1. orthorhombic BaPd (Cmcm, no. 63): r²SCAN with spin–orbit coupling (remark: The undoped crystal's own electrons and holes change the coefficient by 10 μV/K or more up to 10²⁰ per cm³ at 300 K, up to 10²¹ at 600 K and up to 10²¹ at 900 K, and the second set's often at heavier doping and lower temperature too. Those values hang on the overlap, and on giving electrons and holes the same relaxation time) ratio of c-axis electrical conductivity to relaxation time at room temperature without doping 70 ×10¹⁸ per Ω m s, ratio of c-axis electrical conductivity to relaxation time at 600 K without doping 80 ×10¹⁸ per Ω m s, ratio of c-axis electrical conductivity to relaxation time at 900 K without doping 96 ×10¹⁸ per Ω m s
2. orthorhombic In2SnO5 (Cmcm, no. 63): DFT-r2SCAN εs 10.3
3. tetragonal Zr8Pd3Ag (P4/mmm, no. 123): DFT-r2SCAN reflectivity at 450 nm 61 %, reflectivity at 550 nm 61 %, reflectivity at 633 nm 63 %, reflectivity at 650 nm 64 %
4. rhombohedral La2Pd2Se (R-3m, no. 166): r²SCAN+rVV10 lanthanum 5d occupation number per atom 1.9, lanthanum 5d band centre (filled states only, Fermi level at zero) -2.85 eV, lanthanum 4f occupation number per atom 0.2, lanthanum 4f band centre (filled states only, Fermi level at zero) -2.54 eV, palladium 4d occupation number per atom 9.3, palladium 4d band centre (filled states only, Fermi level at zero) -3.19 eV
5. rhombohedral BaCa2MnPHF4 (0001) (R-3m, no. 166): DFT-r2SCAN γ_surf 0.27 J m⁻²
6. tetragonal Y2WO6 (P42/mnm, no. 136): DFT-r2SCAN vibrational Helmholtz energy A_vib at 50 K 64 meV per atom, vibrational Helmholtz energy A_vib at 100 K 62 meV per atom, vibrational Helmholtz energy A_vib at 200 K 53 meV per atom, vibrational Helmholtz energy A_vib at 298 K 35 meV per atom, vibrational Helmholtz energy A_vib at 600 K -55 meV per atom, vibrational Helmholtz energy A_vib at 1000 K -229 meV per atom
7. orthorhombic NaWO3 (Pnma, no. 62): DFT-r2SCAN atomic volume 11.5 A^3/atom; vs measured: NaWO3 (Pm-3m): volume 11.50 Å³/atom (diffraction)
8. hexagonal La2Mg6Sn3 (P-62m, no. 189): r²SCAN with spin-orbit coupling r2SCAN+SOC band gap 0.00 eV
9. rhombohedral ordered In1.5Ga0.5O3 (R-3, no. 148), mobile electrons: HSE06 with spin–orbit coupling absolute Seebeck coefficient S(T = 600 K) at doping level N = 1e+18 cm⁻³ -394 uV/K, absolute Seebeck coefficient S(T = 600 K) at doping level N = 1e+19 cm⁻³ -205 uV/K, absolute Seebeck coefficient S(T = 600 K) at doping level N = 1e+20 cm⁻³ -66 uV/K
10. AlAs, O_As–H_i pair: DFT-HSE06 (remark: shallow levels aren't counted) highest stable charge state 2 e, lower limit of the stable charge-state range 0 e
11. triclinic C8H13NO7 (P-1, no. 2): DFT-HSE06 calculated bandgap energy 4.34 eV
12. YCo3Ga2 (P6/mmm): DFT-r2SCAN pressure derivative of the highest mode frequency 4.1 cm-1/GPa, Gruneisen parameter of the highest phonon mode 1.84, lowest mode Grüneisen constant from 50 cm-1 upwards 1.1, bulk modulus B 130 GPa
13. orthorhombic Rb2CoTiS4 (Fddd, no. 70): r²SCAN+rVV10 ΔE_hull 0.0 meV per atom, cohesive energy 4.32 eV per atom, density ρ 3.09 g/cm3
14. monoclinic InBr2F (C2/m, no. 12): r²SCAN+rVV10 intralayer electron effective mass 0.49 mₑ, electron density-of-states effective mass 0.49 mₑ, effective density of states in the conduction band at room temperature 8.5e+18 cm⁻³, CB1–CB2 separation 0.95 eV, effective mass of holes 2.6 mₑ, effective hole mass in the layer plane 3.2 mₑ
15. tetragonal CsK2CdH5 (I4/mcm, no. 140): r²SCAN shifted to the HSE06 gap threshold energy for direct absorption of 1 per micrometer 3.98 eV, calculated absorption onset energy minus bandgap 0.13 eV, threshold energy for direct absorption of 10 per micrometer 5.00 eV, direct absorption coefficient at 589 nm 0.00 per μm, ideal PCE at 0.5 μm absorber thickness (direct transitions only) 0.0 %
16. trigonal Rb3NdV2O8 (P-3m1, no. 164): r²SCAN shifted to the HSE06 gap ordinary-ray index of refraction at a wavelength of 589 nm 1.84, refractive index for 589 nm light polarised parallel to the c-axis 1.89